Crystal; Symmetry; System; Functional; Remark; Result; experimental value
Sr2MgPd4Ga3; P-4m2, tetragonal; -; DFT-r2SCAN; -; "unscreened free-electron (Drude) plasma energy 4.90 eV; lowest unscreened intraband plasma energy over electric-field directions 4.43 eV; lowest plasmon excitation energy 11.41 eV; −Re(ε)/Im(ε) at a wavelength of 633 nm 1.2; solar absorptance αs (opaque) 29 %; daylight transmittance of a 10 nm film 42 %"; -
SnS; Cmc21; -; r2SCAN and r2SCAN+rVV10; -; "refractive index for light polarized along the a axis 3.406; refractive index for light polarized along the b axis 3.403; nc 3.565"; SnS (orthorhombic): refractive index 3.6 (single crystal, infrared, extrapolated to zero wavelength, excluding lattice and free-carrier parts, infrared reflection)
CsAuTe; Pmma; (011) surface, ending in Te over Cs, from the bulk band edges; DFT-HSE06; -; surface ionization potential 4.43 eV; -
Pd6Ge2Si; P-62m; -; DFT-PBEsol; -; B0 188 GPa; -
cubic BaFeO3; -; +2.4% biaxial strain in the (111) plane, other dimensions held; r2SCAN-L; -; magnetic moment 0.76 Bohr magnetons per atom; unstrained BaFeO3 (cubic perovskite, Pm-3m): saturation moment per atom 0.7 μB (powder, in a saturating field, magnetisation)
TaMnRh2; I4/mmm; -; DFT-r2SCAN; -; "principal EFG component Vzz at the Ta site -1.73 ×10²¹ V/m²; Ta quadrupolar asymmetry parameter ηQ 0.00; Ta NQCC (absolute value) 133 MHz; max. NQR freq. (Ta) 28.4 MHz; principal EFG component Vzz at the Mn site -0.56 ×10²¹ V/m²; Mn quadrupolar asymmetry parameter ηQ 0.00"; -
Co6CuP4; P-6m2, hexagonal; -; DFT-r2SCAN; -; "unscreened plasma frequency 2.01 eV; root-mean-square Fermi velocity 2.81 ×10⁵ m/s; product of resistivity and mean free path 38.2 ×10⁻¹⁶ Ω m²; plasma frequency along the direction where it is lowest 1.92 eV; Drude plasma energy (maximum over directions) 2.18 eV; resistivity × MFP along the best axis 29.6 ×10⁻¹⁶ Ω m²"; -
Sr5Fe4MoO15; C2/m; -; r2SCAN+U; -; mean atomic volume 11.9 Å³ per atom; -
Cr5Ir; P4/mmm, tetragonal; -1.5% biaxial strain in the (001) plane; AM05; doubtful; magnetic moment 0.00 Bohr magnetons per atom; -
NbHSe2; R3m, rhombohedral; -; r2SCAN+rVV10; -; "layer thickness z_max − z_min from atomic coordinates 3.50 Å; relaxation strain of the exfoliated layer 0.0 %; bulk interlayer spacing 6.68 Å; minimum interatomic separation between neighbouring layers 3.74 Å"; -
kermesite (Sb2OS2); P-1; -; r2SCAN+rVV10; -; "shear modulus of elasticity 20.0 GPa; elastic modulus 47.4 GPa; Poisson's ratio 0.19; density 4.83 g cm⁻³; inverse volume compressibility 23.4 GPa; elastic anisotropy index Aᵁ 2.5"; density 4.6 g/cm³ (kermesite, specific gravity of natural mineral)
gamma''-NbNi3; -; at 300 K; DFT-r2SCAN; "metallic, and in good metals electrons carry most of the heat; the lattice part leaves out scattering by electrons, so may be too high"; "κe (Wiedemann–Franz, 300 K) 66 W/mK; κL along a 22 W/mK; κph ∥ b 22 W/mK; κ_lat (c axis) 21 W/mK"; -
Na3LuSi2O7; P63/m, hexagonal; -; DFT-r2SCAN; -; "Lu 5d PDOS per atom integrated over occupied states 1.2; mean energy of the filled lutetium 5d states measured from the valence band edge -2.65 eV; Lu 4f PDOS per atom integrated over occupied states 14; mean energy of the filled lutetium 4f states measured from the valence band edge -1.17 eV; Si 3p PDOS per atom integrated over occupied states 0.9; mean energy of the filled silicon 3p states measured from the valence band edge -3.65 eV"; -
Y2NbRu2; Immm; (101) surface, ending in half a plane of Nb over Y; DFT-r2SCAN; -; outward displacement of the outermost Nb atoms relative to the slab centre -0.19 Å; -
Rb4TlSbCl12; P4/mmm; -; r2SCAN+rVV10; -; calculated energy band gap 1.10 eV; -
Y6Sb5Te; C2/m, monoclinic; -; DFT-r2SCAN; -; "density 5.89 g cm⁻³; E_hull (compound itself excluded from the hull) -5 meV atom⁻¹; cohesive energy of the solid 4.77 eV atom⁻¹; electronic density of states at the Fermi level N(EF) 0.20 per eV per atom"; -